| Crystal | Symmetry | System | Method | Remark | Volume per atom [Å³ per atom] | experiment |
|---|---|---|---|---|---|---|
| PdVTa | P4/nmm | - | r²SCAN | - | 15.4 | - |
| CuAgS | P6₃/mmc | - | vdW-DF2 | - | 19.2 | CuAgS (Pmc21): volume 17.58 Å³/atom (13 K, diffraction) |
| In₂TeSe | P4mm | - | OFR2 | - | 27.3 | - |
| CaSc5S6 | C2/m | - | r²SCAN | - | 18.4 | - |
| AlKH₃ | Imm2 | - | r²SCAN | - | 18.2 | - |
| C15H10AgN5O4 | P21 | - | r2SCAN+rVV10 | - | 10.4 | - |
| Sr4PtAg | C2/c | - | r²SCAN | - | 39.1 | - |
| InCd₂NaS₄ | I4̄2m | - | r²SCAN | - | 26.0 | - |
| K2Sr2PuO6 | C2/m | - | r²SCAN | - | 18.9 | - |
| NbMnSr₂O₆ | I4/m | - | r2SCAN+U | - | 12.5 | - |
| PbNiCoCd | F4̄3m | - | LDA | doubtful | 14.7 | - |
| GaSe₂H | Pna2₁ | - | r²SCAN | - | 22.6 | - |
| PbSnZn₂KRb₃ | Pm | - | PET-OMat-S (machine-learned potential) | - | 40.8 | - |
| Al₂Ga₂InP₅ | I4̄m2 | -1.5% equibiaxial strain in (001) | GGA-PBEsol | - | 20.9 | - |
| PdGe | P2₁3 | - | GGA-PBEsol | - | 15.4 | PdGe (Pnma): volume 15.75 Å³/atom (diffraction) |
| RhCaGeN | P4/nmm | - | HSE06 | - | 16.5 | - |